DFT results

HSE06 predicts that monoclinic Ga2 Li2 Se1 Te3 (C2, monoclinic) has a calculated band gap Eg of 2.6 eV.

r²SCAN+rVV10 gives rhombohedral Mn1 P1 Se3 (R-3, rhombohedral) a unit cell dimension a of 6.354 angstrom and a cell length c of 20.072 angstrom. In experiments on Mn1 P1 Se3 (R-3), a = 6.38 Å.

r²SCAN+rVV10 gives an Au(111) contact to monolayer MoSe₂ an unrelaxed separation energy per unit area of 0.672 J/m2, a height of the monolayer above the substrate surface of 2.85 angstrom, a contact work function of 5.24 eV and a vacuum level shift on adding the 2D layer of -0.685 eV.

r2SCAN predicts that the (120) surface of orthorhombic Al3 N4 Sc1 (Pmn2₁, orthorhombic) has a surface formation energy of 2.0 J/m2.

PBEsol predicts that the (10-10) surface of trigonal Co2 Fe7 (P-3m1, trigonal) (6.9 Å thick layer) has a highest spin moment of any atom of 2.815 μB.

r²SCAN+rVV10 gives cubic Cl6 Fr2 Re1 (Fm-3m, cubic) a formation energy relative to the convex hull of 0.0 meV atom⁻¹, a density of 5.09 g/cm3 and a formation enthalpy with spin-orbit coupling of -1.678 eV atom⁻¹.

r²SCAN+rVV10 with HSE06 band edges predicts that nickel on the boron site in h-BN (Δμ at the growth limit of lowest defect ΔHf) has a formation energy at the VBM for charge state +1 of 4.12 eV, a formation energy at the VBM for charge state 0 of 5.16 eV, a formation energy at the VBM for charge state -1 of 7.87 eV, a formation energy at the VBM for charge state -2 of 13.09 eV and a formation energy at the VBM for charge state -3 of 19.24 eV.

r²SCAN+U predicts that PbAc2NiO6 (C2/m) has a max. atomic-sphere spin moment ms of 1.67 μB.

r²SCAN+U predicts that the (11-1) surface of monoclinic Ca2 Mo1 Nb1 O6 (C2/m, monoclinic) (O termination above NbMoO₂, from the bulk band edges) has a surface ionization potential (IP) of 4.3 eV.

r²SCAN with HSE06 band edges predicts that In on Si's site in MnAlSi (I4mm) has an acceptor level (0/1-) above Ev of 0.01 eV and an acceptor level (0/1-) below Ec of 2.03 eV.

r2SCAN predicts that tetragonal Gd2 O5 Pd2 (P4₂/m, tetragonal) has a ⟨q_Bader⟩(Gd) of 2.14 e, a ⟨q_Bader⟩(Pd) of 0.78 e and a ⟨q_Bader⟩(O) of -1.17 e.

r²SCAN with spin–orbit coupling gives holes in tetragonal Ba2 Cu1 O4 Sc1 (P4/mmm, tetragonal) a Seebeck coefficient at 300 K and a carrier concentration of 1e+18 cm⁻³ of 725 uV/K, a Seebeck coefficient at 300 K and a carrier concentration of 1e+19 cm⁻³ of 528 uV/K, a Seebeck coefficient at 300 K and a carrier concentration of 1e+20 cm⁻³ of 343 uV/K and a Seebeck coefficient at 300 K and a carrier concentration of 1e+21 cm⁻³ of 196 uV/K.

r2SCAN gives hexagonal Ga11 Zn1 (P6/mmm, hexagonal) a PDOS(EF) of zinc 3d orbitals per eV per atom of Zn of 0.008, a PDOS(EF) of gallium 4s orbitals per eV per atom of Ga of 0.11 and a PDOS(EF) of gallium 4p orbitals per eV per atom of Ga of 0.26.

r²SCAN+U gives NiCoFeO2(BO3) (Pbam) a spin polarisation of the current along its most favourable direction of 0.00 %, a maximum altermagnetic splitting ΔE_max of 0.00 eV, an average AM spin splitting of 0.000 eV and an energy by which the lowest altermagnetic ordering is favored over its best non-AM competitor of -0.1 meV per magnetic atom.

r²SCAN with HSE06 band edges gives a selenium vacancy in defect chalcopyrite ZnGa₂Se₄ (Δμ at the growth limit of lowest defect ΔHf) a midgap formation energy of 1.81 eV.

r²SCAN with HSE06 band edges gives a samarium vacancy in orthorhombic Mo2 O8 Rb1 Sm1 (Pbcn, orthorhombic) (Δμ at the growth limit of lowest defect ΔHf) (remark: further charges may be stable) a formation energy at the VBM for charge state +1 of 4.12 eV, a formation energy at the VBM for charge state 0 of 5.12 eV, a formation energy at the VBM for charge state -1 of 7.36 eV, a formation energy at the VBM for charge state -2 of 9.81 eV and a formation energy at the VBM for charge state -3 of 12.30 eV.

r²SCAN+rVV10 predicts that rhombohedral As2 Ba1 Bi2 (R-3m, rhombohedral) has an interband part of Im ε(ω) at a photon energy of 3 eV of 16 and an interband part of Im ε(ω) at a photon energy of 5 eV of 6.3.

r²SCAN+rVV10 predicts that tetragonal Ge1 Rb4 S4 (P4₂/nmc, tetragonal) has an effective mass of conduction electrons within the a–b plane of 0.44 m₀ and an electron m* (∥ c) of 0.52 m₀.

r2SCAN predicts that monoclinic Dy1 Pt3 Si2 (C2/m, monoclinic) has an E_form of -1.1 eV atom⁻¹.

HSE06 gives rhombohedral F12 Hg3 Rb4 (R-3m, rhombohedral) a magnitude of the largest Hg magnetic moment within atomic spheres of 0.22 μB and a magnitude of the largest F magnetic moment within atomic spheres of 0.14 μB.

r2SCAN gives cubic S1 Se7 Zn8 (F-43m, cubic) a dω_max/dP of 7.4 cm-1/GPa, a −d ln ω_max/d ln V of 1.77, a lowest mode Grüneisen constant from 50 cm-1 upwards of -1.3 and a modulus of volume elasticity of 67 GPa.

r2SCAN predicts that Na₄Ga₃Ge₃O₁₂I sodalite (at 600 kelvin) has a median heat-carrier MFP of 23 nm, a κ-weighted median phonon speed of 2.0 km s⁻¹ and a median lifetime of the phonons responsible for heat conduction of 7.3 ps.

r2SCAN gives tetragonal Ag4 La1 Y3 (P4/mmm, tetragonal) an incompressibility of 67 GPa.

r²SCAN+rVV10 with HSE06 band edges predicts that germanium on the antimony site in triclinic Ba1 F12 Sb2 (P-1, triclinic) (remark: further charges may be stable) has a 0–0 transition energy for electron capture starting from charge state 0 of 3.39 eV, a Franck–Condon shift for electron capture at charge 0 of 2.23 eV, a mean phonon energy ħω for electron capture at q = 0 of 53 meV, a lower bound on the Huang–Rhys factor S for electron capture in charge state 0 of 42.3, a classical activation energy for non-radiative electron capture by a centre of charge 0 of 0.15 eV and a luminescence peak if a centre of charge 0 captures an electron radiatively of 1.16 eV.